Simulation summary

PBEsol on HSE06 bands+SOC predicts that rock-salt ZnO has a directionally averaged electron mobility at 300 K of 403.6 cm2/V·s. Experiment gives ZnO (wurtzite, P63mc) an electron mobility of 200 cm²/(V s) (bulk).
r²SCAN gives Pd<sub>7</sub>AgTe<sub>2</sub> (I4/mmm) a Fermi-level density of states of 0.53 per eV per atom.
r2SCAN+rVV10 gives CsNaSe (P4/nmm) (at T = 300 K) a lattice thermal conductivity along the a axis within a single 100 nm grain of 1.2 W/(m K), a lattice thermal conductivity κ<sub>L</sub> of an individual 100 nm crystallite along the b axis of 1.2 W/(m K) and a grain-interior phonon thermal conductivity parallel to c at 100 nm grain size of 0.71 W/(m K).
r2SCAN+U predicts that NiP<sub>2</sub>O<sub>6</sub> (C2/c) (at T = 300 K) has a median group velocity of heat-carrying phonons along the direction of highest thermal conductivity of 3.1 km/s and a median τ<sub>ph</sub> (heat carriers, highest-κ direction) of 2.7 ps.
HSE predicts that Li6ZnV3O3H6F23 (R3) has a theoretical band gap of 5.81 eV.
GW (G0W0@HSE06) gives C<sub>2</sub>H<sub>6</sub>Hg (P2<sub>1</sub>/c) a theoretical band gap of 6.50 eV.
HSE gives Cs2PbMgI6 (Fm-3m) a theoretical band gap of 2.80 eV.
r2SCAN+U gives YFeO3 (P63/mmc) (remark: without LO-TO splitting) a highest phonon wavenumber at q = 0 (without LO–TO splitting) of 719 1/cm.
r2SCAN+U gives CoMnPtO6 (P-31c) a ħω_p of 1.33 eV, a r.m.s. Fermi speed of 1.31 ×10⁵ m/s, a ρ<sub>0λ</sub> product of 39.7 ×10⁻¹⁶ Ω m², a min. plasma freq. of 1.08 eV, a largest intraband plasma frequency of 1.72 eV and a ρλ along the most favorable axis of 25.0 ×10⁻¹⁶ Ω m².
rev-vdW-DF2 gives SnS<sub>3</sub> (P2<sub>1</sub>/m) (at 1.5 GPa) an onset energy of strong light absorption (abs. coeff. 10/μm) of 0.863 eV, a power reflection coefficient at 589 nm of 47.15 %, a refractive index at 589 nm of 2.972, an optical extinction coefficient at a wavelength of 589 nm of 2.591, a refractive index at 193 nm of 1.498 and an optical extinction coefficient at a wavelength of 193 nm of 1.819.
r²SCAN gives Hf2SnC MAX phase (P63/mmc) a resistivity ρ at 300 K of 15.0 uOhm cm.
r2SCAN with HSE06 band edges predicts that a Ca monovacancy in CaZnOS (P6<sub>3</sub>mc) has an emission linewidth at 300 K for electron capture by the -1 charge state of 0.49 eV.
r²SCAN gives MnAl<sub>5</sub> (P-62m) a N_3d(E<sub>F</sub>) of Mn in states/(eV·Mn atom) of 1.02 and a N_3p(E<sub>F</sub>) of Al in states/(eV·Al atom) of 0.18.
r²SCAN gives Hf<sub>4</sub>PdAl (I422) a Pd quadrupolar coupling magnitude of 8.20 MHz, a highest NQR transition frequency for Pd of 2.46 MHz, an electric field gradient V<sub>zz</sub> at Al of 2.03 ×10²¹ V/m², a η<sub>Q</sub>(Al) of 0.00, an Al quadrupolar coupling magnitude of 7.19 MHz and a highest NQR transition frequency for Al of 2.16 MHz.
HSE06+SOC predicts that tetragonal Ru<sub>2</sub>Si<sub>3</sub> (P-4c2) has a ratio of electrical conductivity to relaxation time at 600 K without doping of 0.0011 ×10¹⁸ per Ω m s and a ratio of electrical conductivity to relaxation time at 900 K without doping of 0.033 ×10¹⁸ per Ω m s.
HSE predicts that Ba on Hf's site in amorphous HfO2 (mean over sites) (remark: this method missed its lab check; a learned potential made the glass) has an ε<sub>vert</sub>(-1→-2) − E<sub>VBM</sub> of 3.06 eV, an E<sub>CBM</sub> − ε<sub>vert</sub>(-1→-2) of 2.57 eV, an ε<sub>vert</sub>(-2→-1) − E<sub>VBM</sub> of 0.27 eV and an E<sub>CBM</sub> − ε<sub>vert</sub>(-2→-1) of 5.38 eV.
r2SCAN+rVV10 predicts that K<sub>2</sub>NpO<sub>4</sub> (I4/mmm) has a shear modulus G of 31 GPa and a modulus of elasticity of 81 GPa.
PET-OMat-S (machine-learned potential) gives TaCr2Mn (F-43m) (+2.4% biaxial strain in the (111) plane, other dimensions held) a strain energy per atom of 19.55 meV atom⁻¹ and a mean in-plane stress (negative in compression) of 9.412 GPa.
r²SCAN gives MoMnGe (I4/mmm) a Mn quadrupolar coupling magnitude of 31.9 MHz, a highest NQR transition frequency for Mn of 8.64 MHz, an electric field gradient V<sub>zz</sub> at Ge of 1.05 ×10²¹ V/m², a η<sub>Q</sub>(Ge) of 0.00, a Ge quadrupolar coupling magnitude of 4.98 MHz and a highest NQR transition frequency for Ge of 0.830 MHz.
r2SCAN+U gives BaMgFeF<sub>7</sub> (P2<sub>1</sub>/c) a Mg quadrupolar coupling magnitude of 5.85 MHz, a highest NQR transition frequency for Mg of 1.75 MHz, an electric field gradient V<sub>zz</sub> at Fe of -2.27 ×10²¹ V/m² and a η<sub>Q</sub>(Fe) of 0.03.
r2SCAN+rVV10 gives trigonal AuPd₂Te₆ (P3̄1m) (remark: metallic, and in good metals electrons carry most of the heat) a Pugh's ratio B/G of 2.41, a longitudinal sound velocity of 3.41 km/s, a transverse sound velocity of 1.76 km/s, a Debye velocity of 1.97 km/s, a Θ<sub>D</sub> of 201 K and a minimum lattice contribution to the thermal conductivity of 0.45 W/(m K).
r2SCAN+rVV10 gives La4PtSe2S (P2/m) a reflection dip wavelength λ<sub>dip</sub> of 550 nm and a R at the reflectance dip of 14 %.
r²SCAN gives YAu<sub>2</sub>Sb (R3m) a distance between nearest gold atoms of 2.80 Å, a nearest-neighbour bond length d(Au–Sb) of 2.84 Å and a nearest-neighbour bond length d(Y–Au) of 2.93 Å.
HISS gives BN (F-43m) (uniaxial strain ∥ [001]: +3.6%) a theoretical smallest direct gap of 11.34 eV, a strain energy per atom of 18.71 meV atom⁻¹ and a uniaxial stress (tension positive) of 29.17 GPa. Experiment gives BN (hexagonal (h-BN), P63/mmc) a smallest direct gap of 6.45 eV (film, doped, 300 K, photocurrent excitation spectroscopy).